- Ba2ScTaO6 (Fm-3m, 40 atoms per cell, X-ray powder diffraction): unit cell volume (experimental) 557.7 Å³, or 13.94 Å³ per atom
- TbPO4 (zircon, I41/amd, 24 atoms per cell): unit cell volume (experimental) 292.4 Å³, or 12.18 Å³ per atom
- NbTe4 (P4/mcc, Z = 2, 295 K, powder XRD): unit cell volume (experimental) 289 Å³, or 28.90 Å³ per atom
- CdH10C4S2I2N2 (Pbcn, 84 atoms per cell, 293 K, diffraction): unit cell volume (experimental) 1301 Å³, or 15.49 Å³ per atom
- SrNi12B6 (R-3m, hexagonal axes, Z = 3): unit cell volume (experimental) 593.8 Å³, or 10.42 Å³ per atom
- Cr2ZnO4 (spinel, Fd-3m, 56 atoms per cell): unit cell volume (experimental) 574.5 Å³, or 10.26 Å³ per atom
- CoZr2 (CuAl2 type, I4/mcm, Z = 4): unit cell volume (experimental) 223.5 Å³, or 18.62 Å³ per atom
- C8H7N3O2 (P-1, Z = 2, 298 K, diffraction): unit cell volume (experimental) 404.8 Å³, or 10.12 Å³ per atom
- PrInNi2 (Pmma, 8 atoms per cell, single crystal, 295 K, single-crystal X-ray diffraction): unit cell volume (experimental) 152.6 Å³, or 19.08 Å³ per atom
- GaHCl2 (C2/c, Z = 8, 143 K, diffraction): unit cell volume (experimental) 731.1 Å³, or 22.85 Å³ per atom
- Ag3SbS3 (pyrargyrite, R3c, hexagonal axes, 42 atoms per cell): unit cell volume (experimental) 918.8 Å³, or 21.88 Å³ per atom
- RbUCuS3 (Cmcm, Z = 4, 153 K, diffraction): unit cell volume (experimental) 591.3 Å³, or 24.64 Å³ per atom
- Cs2U2Mo3O16 (Pna21, Z = 4, 293 K, diffraction): unit cell volume (experimental) 1722 Å³, or 18.72 Å³ per atom
- LaOF (P4/nmm, Z = 2, 298 K, powder XRD): unit cell volume (experimental) 96.51 Å³, or 16.08 Å³ per atom
- SiO2 (high-cristobalite, Fd-3m, 24 atoms per cell): unit cell volume (experimental) 362.4 Å³, or 15.10 Å³ per atom
- MnTe (P63/mmc, 4 atoms per cell, diffraction): unit cell volume (experimental) 106.5 Å³, or 26.62 Å³ per atom
- Na2TiOSi4O10 (narsarsukite, I4/m, 72 atoms per cell, X-ray diffraction): unit cell volume (experimental) 914.6 Å³, or 12.70 Å³ per atom
- H3C2IO (I41/a, Z = 16, 150 K, diffraction): unit cell volume (experimental) 1532 Å³, or 13.68 Å³ per atom
- C6H2IN2S (Fdd2, 192 atoms per cell, 296 K, diffraction): unit cell volume (experimental) 2749 Å³, or 14.32 Å³ per atom
- K3U3Si2O13 (P-62c, Z = 2, 293 K, diffraction): unit cell volume (experimental) 657.1 Å³, or 15.65 Å³ per atom
- FePt (P4/mmm, Z = 1): unit cell volume (experimental) 27.41 Å³, or 13.71 Å³ per atom
- EuV2IO9 (Pbcm, 52 atoms per cell, 100 K, diffraction): unit cell volume (experimental) 708.6 Å³, or 13.63 Å³ per atom
- LiBeH3 (Pnma, Z = 4, diffraction): unit cell volume (experimental) 126 Å³, or 6.30 Å³ per atom
- Gd2SnS5 (Pbam, Z = 2, single crystal, 293 K, single-crystal X-ray diffraction): unit cell volume (experimental) 333.7 Å³, or 20.85 Å³ per atom